DFT results

Formula & Space group & Case & Method & Result & expt. \\
\hline
RaCa$_{6}$O(PO$_{4}$)$_{4}$ & R-3m & - & r2SCAN shifted to the HSE06 gap & onset of direct absorption at 1 per μm 6.23 eV; calculated onset above band gap 0.19 eV; onset of direct absorption at 10 per μm 7.58 eV; direct absorption at 589 nm 0.00 per μm; efficiency of an ideal solar cell 0.5 μm thick by direct absorption 0.0 % & - \\
Na$_{4}$La$_{3}$BiS$_{8}$ & R-3m & - & r2SCAN+rVV10 shifted to the HSE06 gap & refractive index at 589 nm (across c) 2.59; refractive index at 589 nm (along c) 2.41 & - \\
Nb$_{2}$Co$_{7}$ & C2/m & biaxial ε$_{∥}$ = +0.8%, (100) plane & PBEsol & lattice constant a 4.475 Å; lattice constant b 8.024 Å; lattice constant c 6.119 Å; density 9.476 g/cm³; mean distance to the nearest neighbour 2.356 Å; shortest distance from Co to its first shell of neighbours 2.238 Å & Nb2Co7 (C2/m): a = 4.587, b = 8.151, c = 6.222 Å (synchrotron powder X-ray diffraction, on the paper's own axes) \\
MgCoP & P4/nmm & - & r2SCAN & electrons per atom (filled shells, Co 3d) 8.1; band centre from the Fermi level (filled shells, Co 3d) -2.13 eV; electrons per atom (filled shells, P 3p) 4.3; band centre from the Fermi level (filled shells, P 3p) -4.82 eV & - \\
Sc3Se2S2 & C2/m & - & r2SCAN & mean Bader charge (Sc) 1.77 e; mean Bader charge (Se) -1.33 e; mean Bader charge (S) -1.32 e & - \\
WSeS & P-6m2 & - & r2SCAN & electronic permittivity by r2SCAN 12.13 & - \\
LaV$_{2}$Al$_{20}$ & Fd-3m & - & r2SCAN & field gradient Vzz (La) 0.00 ×10²¹ V/m²; field gradient Vzz (V) -2.13 ×10²¹ V/m²; field gradient's asymmetry (V) 0.00; quadrupole coupling size (V) 2.67 MHz; highest NQR line (V) 0.573 MHz & - \\
Ba$_{2}$Sr$_{5}$Mg & Pbam & - & r2SCAN & site moments (Ba) -0.03 μB; site moments (Mg) 0.12 μB & - \\
TaGe2 & P6222 & - & Ziman's formula (on r2SCAN's electron-phonon coupling, with PBEsol's spin-orbit correction) & rise of the phonon-limited resistivity with temperature at 300 K in r2SCAN, with any correction for spin-orbit coupling 0.361 % per K & - \\
SrScPO & Pmc2$_{1}$ & - & r2SCAN & mean Bader charge (Sr) 1.52 e; mean Bader charge (Sc) 1.83 e; mean Bader charge (P) -1.91 e; mean Bader charge (O) -1.44 e & - \\
YCu$_{3}$V$_{4}$O$_{12}$ & Im-3 & (3 2 1) surface & r2SCAN & surface energy 1.2 J/m² & - \\
Ag2 Hg1 Se2 Sn1 Te2(100) slab & C2, no. 5 & terminated by half a layer of Ag, with Te beneath, from the bulk band edges & HSE06 & surface electron affinity 4.8 eV & - \\
NbSe2Br2 & P-1 & - & r2SCAN+rVV10 & elastic constant (C45) 1.8 GPa; elastic constant (C46) 1.9 GPa; elastic constant (C56) 0.5 GPa & - \\
LaAu$_{6}$Si$_{2}$ & P4/mmm & - & r2SCAN & volume 19 Å³ per atom & - \\
Cd$_{3}$In$_{3}$P$_{3}$SeS$_{2}$ & Cm & - & r2SCAN+D3(BJ)-ATM & volume 26 Å³ per atom & - \\
Zr$_{2}$Cu$_{2}$In & P4$_{2}$/mnm & (1 1 2) surface & r2SCAN & surface energy 1.8 J/m² & - \\